With r2SCAN with HSE06's shift, we obtain for amorphous 69SiO₂-31GeO₂ (mol%) (remark: a learned potential made the glass) a computed Tauc gap of 5.970 eV and a refractive index at 633 nm of 1.502.
Experiment gives VScO4 (I41/amd) an optical gap of 3.49 eV (77 K, lowest band of the luminescence excitation spectrum). With N12-SX, we obtain for scheelite-type VScO₄ [#88] a computed smallest direct gap of 4.001 eV.
With r2SCAN+rVV10, we obtain for Gd₂Na₂Sb₂Se₉ [#12] a formation energy of -1.14 eV/atom.
Calculations on antiperovskite SnCa₃O with LDA yield a lowest optical phonon at the zone centre (negative if imaginary) of 122.3 cm⁻¹.
With r2SCAN shifted to the HSE06 gap, we obtain for SnMgLi₂Cl₆ [#146] a refractive index at long wavelengths of 1.89, an electronic permittivity of 3.56, a refractive index at 589 nm of 1.94, a birefringence at long wavelengths of 0.014, a birefringence at 589 nm of 0.013 and a Abbe number of 23.
Calculations on Ti2Cu2B3 [Cmcm] with r2SCAN yield a formation energy of -0.72 eV/atom.
Calculations on Ca₅SrBa₅ [#187] with r2SCAN yield a states at the Fermi level per eV per atom of its element (Ba 5d) of 0.79, a states at the Fermi level per eV per atom of its element (Sr 4d) of 0.47 and a states at the Fermi level per eV per atom of its element (Ca 3d) of 0.38.
With r2SCAN, we obtain for calcite LuBO3 [R-3c] (at 300 K) a frequency below which heat is carried in 100 nm grains (50%) of 80 cm-1 and a frequency below which heat is carried in 100 nm grains (90%) of 185 cm-1.
With r2SCAN+rVV10, we obtain for PaCs₂Br₆ [#225] a sizes of spin moments (with spin-orbit coupling, Pa) of 0.89 μB and a net spin moment (with spin-orbit coupling) of 0.94 μB per formula unit.
Calculations on Mg2Zr3Rh3 [P63/mcm] with r2SCAN yield a field gradient Vzz (Mg) of 0.57 ×10²¹ V/m², a field gradient's asymmetry (Mg) of 0.00, a quadrupole coupling size (Mg) of 2.74 MHz, a highest NQR line (Mg) of 0.822 MHz, a field gradient Vzz (Zr) of 4.51 ×10²¹ V/m² and a field gradient's asymmetry (Zr) of 0.04.
With r2SCAN+rVV10, we obtain for Ni₂Ac₂I [#187] a resistivity times mean free path along worst axis of 61.1 ×10⁻¹⁶ Ω m².
Calculations on Cs4Sn2Te7 [C2/c] with r2SCAN+rVV10 yield a mean electron effective mass of 1.00 m_e.